r2SCAN+rVV10 predicts that amorphous Si32Al28B20Zn20 oxide (remark: a learned potential made the glass) has a harmonic heat capacity (100 K) of 0.265 J/(g K), a harmonic heat capacity (150 K) of 0.404 J/(g K), a harmonic heat capacity (200 K) of 0.520 J/(g K), a harmonic heat capacity (250 K) of 0.618 J/(g K), a harmonic heat capacity (300 K) of 0.698 J/(g K) and a harmonic heat capacity (400 K) of 0.818 J/(g K).
r2SCAN gives LiSi2B [#137] an electron Frohlich coupling of 0.167, an electron polaron binding of 8.9 meV, an electron polaron mass of 0.51 m_e, a hole Frohlich coupling of 0.123, a hole polaron binding of 6.5 meV and a hole polaron mass of 0.27 m_e.
PBEsol gives Fe5PtPd3Ni [#99] a net magnetic moment of 1.62 μB per atom.
r2SCAN predicts that Ta5RhIr4 [P4/mmm] has a nearest neighbours (Ta–Ir) of 2.79 Å and a nearest neighbours (Ta–Rh) of 2.79 Å.
r2SCAN+D3(BJ) gives BaSr2Ca3 [P4/mmm] a volume of 49.9 Å³ per atom.
HSE06 predicts that CaZnOS [#36] has a calculated least direct gap of 3.94 eV and a calculated band gap with spin-orbit coupling of 3.94 eV. When CaZnOS (P63mc) is measured, the band gap is 4.27 eV (powder, diffuse reflectance) and the band gap is 3.7 eV (experimental value quoted from Sambrook et al. 2007).
r2SCAN+rVV10 predicts that SrLa2Se4 [#122] has a vibrational free energy (50 K) of 22 meV/atom, a vibrational free energy (100 K) of 16 meV/atom, a vibrational free energy (200 K) of -8 meV/atom, a vibrational free energy (298 K) of -44 meV/atom, a vibrational free energy (600 K) of -200 meV/atom and a vibrational free energy (1000 K) of -465 meV/atom.
r2SCAN gives Sc2Pd3Pt3 [#47] (remark: metallic, and in good metals electrons carry most of the heat) a bulk over shear modulus of 2.43, a longitudinal sound speed of 4.69 km/s, a transverse sound speed of 2.42 km/s, a mean sound speed of 2.71 km/s, a Debye temperature of 322 K and a minimum lattice thermal conductivity of 0.84 W/(m K).
r2SCAN gives Fe2CdSi [#123] (remark: doubtful: it relaxed to a cell whose proportions differ from the given one's by over 8%) an elastic constant C12 of 98.10 GPa, an elastic constant C13 of 95.25 GPa, an elastic constant C33 of 131.1 GPa, an elastic constant C44 of 79.17 GPa, a largest spin moment on one atom of 2.329 μB and a Poisson's ratio (Hill average) of 0.333.
HSE06 predicts that Fe_Ga in GaAl2Sb3 [#9] has a transition level above valence band (0/-1) of 0.25 eV and a transition level below conduction band (0/-1) of 1.34 eV.
r2SCAN predicts that MgAu2Zn [#225] has a bulk modulus of 112 GPa.
r2SCAN+rVV10 predicts that GeAs2Te4 [#166] has an electrons per atom (filled shells, As 4p) of 3.0, a band centre from the valence band top (filled shells, As 4p) of -4.33 eV, an electrons per atom (filled shells, Te 5s) of 1.8, a band centre from the valence band top (filled shells, Te 5s) of -11.40 eV, an electrons per atom (filled shells, Te 5p) of 4.1 and a band centre from the valence band top (filled shells, Te 5p) of -3.04 eV.
rMS-RPBEl gives BaLaTe2 (11-20) [#166] (9.3 Å slab) (remark: doubtful: it includes the strain energy of another functional's geometry) a surface energy of 0.50 J/m².
r2SCAN+rVV10 predicts that Y4SiTe2Se [P2/m] has a colour CIELAB (L*) of 62, a colour CIELAB (a*) of 0.00, a colour CIELAB (b*) of 3 and a colour CIELAB (C*) of 3.
r2SCAN gives Ag2CdSiS4 [#31] (remark: signs depend on the cell's orientation) an ions' part of the Pockels coefficient (r33) of -1.45 pm/V, an ions' part of the Pockels coefficient (r23) of 1.04 pm/V, an ions' part of the Pockels coefficient (r51) of 1.10 pm/V, an ions' part of the Pockels coefficient (r42) of 0.76 pm/V and an ions' part of the Pockels coefficient (r13) of 0.82 pm/V.
r2SCAN predicts that Ta2NbBe9 [#166] has a states at the Fermi level per eV per atom of its element (Ta 5d) of 0.59 and a states at the Fermi level per eV per atom of its element (Nb 4d) of 0.61.
r2SCAN gives CrP2 [#12] a permittivity at 633 nm (ε1) of 20 and a permittivity at 633 nm (ε2) of 12.
r2SCAN gives Al4W3Re2O21 [#7] a net magnetic moment of 0.02 μB per atom.
r2SCAN gives BaMg2In2 [#139] a states at the Fermi level of 0.44 per eV per atom.
HSE06 + SOC predicts that holes in NbOI2 [C2] has a Seebeck coefficient at 600 K (doping 1e+18 per cm³) of 715 μV/K, a Seebeck coefficient at 600 K (doping 1e+19 per cm³) of 517 μV/K, a Seebeck coefficient at 600 K (doping 1e+20 per cm³) of 321 μV/K and a Seebeck coefficient at 600 K (doping 1e+21 per cm³) of 141 μV/K.
HSE06+D3 gives a sheet of HfZrSnSe6 [R3] (1 layer) a cleavage energy of 0.22 J/m².
r2SCAN+rVV10 gives Cd(HSO4)2 [#14] an energy above hull of 0.0 meV/atom, a cohesive energy of 4.09 eV/atom and a density of 3.50 g/cm³.
r2SCAN + SOC predicts that Au3GeP7 [P21/m] (remark: The undoped crystal's own electrons and holes change the coefficient by 10 μV/K or more up to 10²⁰ per cm³ at 300 K, up to 10²¹ at 600 K and up to 10²¹ at 900 K, and the second set's often at heavier doping and lower temperature too. Those values hang on the overlap, and on giving electrons and holes the same relaxation time. r2SCAN can close a real gap. HSE06 gives these bands no gap) has a undoped conductivity over relaxation time (300 K) of 23 ×10¹⁸ per Ω m s, a undoped conductivity over relaxation time (600 K) of 26 ×10¹⁸ per Ω m s and a undoped conductivity over relaxation time (900 K) of 29 ×10¹⁸ per Ω m s.
HSE06 predicts that MnVF4 [P21/c] has a calculated band gap of 3.21 eV.